First-principles data

According to r2SCAN, ZrNi6Zn6 intermetallic (No. 71) has a Zr 4d projected DOS at the Fermi level (states/eV per Zr atom) of 0.93, a Ni 3d projected DOS at the Fermi level (states/eV per Ni atom) of 0.50 and a Zn 3d projected DOS at the Fermi level (states/eV per Zn atom) of 0.013.
According to r²SCAN+rVV10, silver platinum bromide (Ag2PtBr5) (No. 63) has an Ag 4d projected DOS at the Fermi level (states/eV per Ag atom) of 0.004, a Pt 5d projected DOS at the Fermi level (states/eV per Pt atom) of 0.20 and a Br 4p projected DOS at the Fermi level (states/eV per Br atom) of 0.049.
At the r²SCAN+rVV10 level, Ti2AsSe6 (C2/m) shows a stiffness matrix element C46 of 17.6 GPa.
According to r2SCAN, lithium barium gallium oxide (LiBa2GaO4) (No. 11) has a m_h* along b of 0.94 m0, a hole effective mass at 2° from the a axis of 7.4 m0 and a m* of holes at 2° from the normal to (001) of 48 m0.
According to HSE06, K2InVBr6 (P-1) has a highest V on-site moment magnitude within atom-centered spheres of 1.88 Bohr magnetons.
According to r²SCAN+rVV10, K2BH4 (No. 11) has a formation energy from the elements of -0.36 eV/atom.
According to r²SCAN with HSE06 band edges, the crystalline NbScC2/a-Al2O3 interface, with 7 interfacial O atoms per nm² (remark: a learned potential made the glass; doubtful) has a φ_Bp of 3.818 eV.
According to r²SCAN+rVV10 with HSE06 band edges, La on Ba's site in BaSc2Te4 (Pnma) (in the growth that favours it most) has an energy of formation for net charge +1 with the electron chemical potential at the VBM of -0.87 eV and an energy of formation for net charge 0 with the electron chemical potential at the VBM of 0.15 eV.
At the r²SCAN with HSE06 band edges level, Na on the Sr site in LiSr2(CN2)Br3 (No. 227) (remark: further charges may be stable) shows an unpaired-spin count for q = 0 of 1 and an unpaired-spin count for q = -1 of 0.00.
According to r2SCAN, Sc6SeS5 (No. 12) has an optical absorption per unit volume of a small spherical particle in water between 400 and 700 nm of 50 μm²/μm³ and an optical absorption per unit volume of a small spherical particle in water between 700 and 1350 nm of 5.1 μm²/μm³.
According to r2SCAN, niobium gallium silicide (NbGaSi) (No. 63) has a g(E_F) of 0.22 per eV per atom.
According to PBEsol+D3(BJ), InGa2Al3As6 (P3m1) has a V/N of 23.0 Å³/atom.
At the r2SCAN level, CuCoGeS4 (No. 74) shows an electron Fröhlich coupling constant of 0.201, a polaron binding energy E_pol (electron) of 5.6 meV, a polaron-renormalized electron effective mass of 0.43 m0 and a mean LO phonon frequency ω_LO of 28 meV.
According to r²SCAN+rVV10 with HSE06 band edges, a SnS(100) [Pnma]/Mg2Ge(111) [Fm-3m] stack has a VBO (SnS relative to Mg2Ge) of -0.98 eV.
According to r²SCAN+rVV10, C2H8Br3CdN (No. 14) has a calculated energy band gap of 4.01 eV.
At the r2SCAN level, ScTiAu4Al2 intermetallic (No. 123) shows a per-atom electron population of the occupied Sc(3d) states of 2.0, an occupied Sc 3d band centre relative to E_F of -2.81 eV, a per-atom electron population of the occupied Ti(3d) states of 2.9, an occupied Ti 3d band centre relative to E_F of -2.26 eV, a per-atom electron population of the occupied Au(5d) states of 9.6 and an occupied Au 5d band centre relative to E_F of -5.51 eV.
According to r2SCAN, Ba3Ti3O6(BO3)2 (P-62m) has an ordinary refractive index of 2.082 and a refractive index n_c (E ∥ c) of 2.259.
At the r2SCAN level, amorphous Cu61Si39 (at.%) (remark: a learned potential made the glass; some cells are partly ordered) shows a density ρ of 6.29 g/cm3.
At the r²SCAN+rVV10 level, ZrC(100) [Fm-3m] on a CaCN2(01-12) [R-3m] substrate (remark: this method failed a lab check: work of separation) shows a work of separation W_sep of 0.685 J m⁻².
According to r²SCAN with spin–orbit coupling, Fe2CoGe (P4/mmm) has a magnetization due to electron spin of 1.74 T. In the lab, Fe2CoGe (F-43m) shows a saturation moment per atom of 1.25 μB (polycrystal, 5 K, SQUID magnetometry at 5 T).
At the r²SCAN+rVV10 and r²SCAN level, BaAg2GeSeS3 (No. 1) (remark: signs depend on the cell's orientation) shows a piezoelectric charge coefficient d11 of -4.2 pC/N, a piezoelectric charge coefficient d12 of 2.6 pC/N, a piezoelectric charge coefficient d13 of -0.6 pC/N, a piezoelectric charge coefficient d14 of -2.2 pC/N, a piezoelectric charge coefficient d15 of 1.3 pC/N and a piezoelectric charge coefficient d16 of 0.1 pC/N.
At the r2SCAN level, Zn4P6N12Te (No. 217) shows an ε_s of 8.4.
According to r²SCAN+U, ferrous oxide (No. 15) has a largest site-resolved magnetic moment of 3.40 Bohr magnetons, a spontaneous magnetization of 0.00 T and an energy gain of the FM state over the most stable alternative spin configuration of -53 meV per magnetic atom. Experimentally, FeO (Fm-3m) has an ordered moment of 4.03 μB (for Fe, for the composition Fe₀.₉₉O, at 8 K, by neutron diffraction, on a powder).
At the PET-OMat-S (machine-learned potential) level, Mg2HgZnTe2Se2 (Pmm2) shows a formation energy from the elements of -0.70 eV/atom.
At the r2SCAN level, KCm2NbO6 (C2/m) shows a formation energy from the elements of -3.16 eV/atom.
At the r2SCAN level, Mg2ZrIn4Sn intermetallic (No. 139) shows a magnitude of the Zr quadrupole coupling constant of 3.91 MHz, a highest-frequency Zr NQR line of 1.17 MHz, an indium electric field gradient (V_zz) of -13.9 ×10²¹ V/m², a η_Q(In) of 0.11, a magnitude of the In quadrupole coupling constant of 259 MHz and a highest-frequency In NQR line of 43.2 MHz.
According to DD-RSH-CAM, a vacant As site in indium aluminum arsenide (InAl2As3) (No. 9) (Wyckoff position 4a (0.14, 0.09, 0.39)) (remark: further charges may be stable) has a (+3/+1) charge transition level above the VBM of 0.13 eV, a (+3/+1) charge transition level below the CBM of 2.04 eV, a (+1/−1) charge transition level above the VBM of 1.15 eV, a (+1/−1) charge transition level below the CBM of 1.02 eV, a (−1/−3) charge transition level above the VBM of 2.08 eV and a (−1/−3) charge transition level below the CBM of 0.09 eV.
At the r²SCAN+rVV10 level, Cr(O2)F4 (No. 2) shows a G of 9.5 GPa, a Young modulus of 24.7 GPa, a Poisson's coefficient ν of 0.30, a density ρ of 2.92 g/cm3, a K of 15.4 GPa and a universal anisotropy of 8.1.
At the r2SCAN level, a neutral vacant O site in lanthanum copper titanium oxide (LaCu3Ti4O12) (No. 204) shows a vacancy-induced change in total magnetic moment of -2 Bohr magnetons.
According to a dielectric-dependent hybrid with spin–orbit coupling, the PbSnO3–BaSn0.5Ti0.5O3 heterointerface grown on PbSnO3(001) has a VBO (PbSnO3 relative to BaSn0.5Ti0.5O3) of 0.749 eV, a calculated energy gap of PbSnO3 of 3.003 eV and a calculated energy gap of BaSn0.5Ti0.5O3 of 4.765 eV.
At the r²SCAN+rVV10 level, monolayer HfS2 on RuAl(110) (remark: the sheet didn't stay whole) shows an unrelaxed interfacial cleavage energy of 1.867 J m⁻², an interlayer spacing at the contact of 2.102 angstrom, a contact work function of 4.817 eV and a vacuum-level shift ΔE_vac upon sheet adsorption of 0.236 eV.
According to r2SCAN, Sc2Ni2Al (C2/c) has a Sc 3d projected DOS at the Fermi level (states/eV per Sc atom) of 0.77, a Ni 3d projected DOS at the Fermi level (states/eV per Ni atom) of 0.36 and an Al 3p projected DOS at the Fermi level (states/eV per Al atom) of 0.59.